Simulation summary

When L10 PdZn is calculated with DFT (PBE), the θD from elastic constants is 305.7 K.
We ran DFT (r2SCAN) on fluorite-type AuGa2 and found that its θD from elastic constants is 173.2 K. Experimentally, it has a Debye temperature of 196 K (fluorite).
When ordered Zn2ZrSi0.5Ge0.5N4 in P1, No. 1 is calculated with PET-MAD-S 1.6+D3(BJ) (machine-learned potential), the θD from elastic constants is 513.4 K.
We ran DFT (r2SCAN) on TiWMoNi in F-43m, No. 216 and found that its θD from elastic constants is 368.4 K.
When ordered Ga0.5Al0.5Sb0.5As0.5 in Pc, No. 7 (2/2 SL) is calculated with PET-OMAD-S (machine-learned potential), the θD from elastic constants is 287.7 K.
We ran DFT (PBEsol) on ZrTaSi2 in R-3m, No. 166 and found that its θD from elastic constants is 353.4 K.
We ran GFN1-xTB (tight binding) on zinc-blende GeC in F-43m, No. 216 and found that its θD from elastic constants is 623.0 K.
When ordered In0.25Ga0.5Al0.25As in P-42m, No. 111 is calculated with DFT (PBEsol), the θD from elastic constants is 310.2 K.
We ran DFT (PBEsol) on Zn2STe in P3m1 (-2% biaxial strain in the (0001) plane) and found that its θD from elastic constants is 266.9 K.
We ran DFT (PBEsol) on PdPtSn2 in P-3m1, No. 164 and found that its θD from elastic constants is 232.8 K.
When TiTaMo2 in P4mm, No. 99 is calculated with DFT (PBEsol), the θD from elastic constants is 357.2 K.
When w-BN is calculated with DFT (PBE), the θD from elastic constants is 1892 K. As measured, BN (P63mc) has a Debye temperature of 1400 K (wurtzite, 300 K).
We ran rev-vdW-DF2 on AlBN2 in Cm, No. 8 and found that its θD from elastic constants is 898.9 K.
We ran DFT (PBEsol) on TaWMo2 in F-43m, No. 216 and found that its θD from elastic constants is 380.8 K.
When NbMo3 in P4/mmm, No. 123 is calculated with DFT (PBEsol), the θD from elastic constants is 442.7 K.
We ran DFT (PBEsol) on NaCl-type SnSb and found that its θD from elastic constants is 219.4 K. Measurements on SnSb (rhombohedral, incommensurately modulated superlattice, R-3m) find a Debye temperature of 208 K (calorimetric, specific heat).